Be3 Hg1 Te4 (P-43m, cubic), +3% biaxial strain in (110), no Poisson relaxation by DFT (r2SCAN) (remark: without LO-TO splitting) -> top optical phonon 441 cm⁻¹
Pt5 Rh1 (Cmmm, orthorhombic) by hybrid DFT (HSE06) (remark: without LO-TO splitting) -> top optical phonon 202 cm⁻¹
Cd1 O4 Te1 (Pmn2_1, orthorhombic) by MACE-MPA-0 (machine-learned potential) (remark: without LO-TO splitting) -> top optical phonon 772 cm⁻¹
Cu3 Fe2 (I4/mmm, tetragonal) by DFT-PBEsol (remark: without LO-TO splitting) -> top optical phonon 274 cm⁻¹
Cd1 In2 Te4 (I4/m, tetragonal) by PBEsol+D3(BJ) (remark: without LO-TO splitting) -> top optical phonon 202 cm⁻¹ [lab value: Cd1 In2 Te4 (I-42m): highest zone-centre phonon = 169 cm⁻¹ (infrared reflectivity)]
C12H12S4 (P21/c), at 2 GPa by rVV10 (remark: doubtful: the cell isn't fully relaxed; without LO-TO splitting) -> top optical phonon 3041 cm⁻¹
B2 LiPd, biaxially strained by +1% in the (111) plane by DFT (r2SCAN) (remark: without LO-TO splitting) -> top optical phonon 384 cm⁻¹
Hg2PoTe (P4/mmm) by DFT (r2SCAN) (remark: without LO-TO splitting) -> top optical phonon 111 cm⁻¹
CaMg2SbAs (P3m1) by DFT-PBEsol (remark: without LO-TO splitting) -> top optical phonon 262 cm⁻¹
Fe4 Ge1 Mn2 Si1 (P4/mmm, tetragonal) by DFT (r2SCAN) (remark: doubtful: it relaxed to a cell whose proportions differ from the given one's by over 8%; without LO-TO splitting) -> top optical phonon 351 cm⁻¹
AlSb (F-43m) by r2SCAN+D4 (remark: without LO-TO splitting) -> top optical phonon 318 cm⁻¹ [lab value: highest zone-centre phonon = 319 cm⁻¹ (infrared reststrahlen reflectivity)]
Co2 Ge1 Ti1 (Fm-3m, cubic), +2% biaxial strain in (110), no Poisson relaxation by DFT-PBEsol (remark: without LO-TO splitting) -> top optical phonon 245 cm⁻¹
Zn2SeTe (Pmc21) by Stillinger-Weber (force field) (remark: without LO-TO splitting) -> top optical phonon 317 cm⁻¹
cubic perovskite SrFeO3 by rVV10+U (remark: without LO-TO splitting) -> top optical phonon 512 cm⁻¹ [lab value: highest zone-centre phonon = 559 cm⁻¹ (cubic perovskite, 300 K, far-infrared ellipsometry)]
CdHg4Se3Te2 (Imm2), -0.8% biaxial strain in the (001) plane by DFT (r2SCAN) (remark: without LO-TO splitting) -> top optical phonon 168 cm⁻¹
Ba1 F6 W1 (Fm-3m, cubic), +2% [001] uniaxial strain by DFT (r2SCAN) (remark: without LO-TO splitting) -> top optical phonon 625 cm⁻¹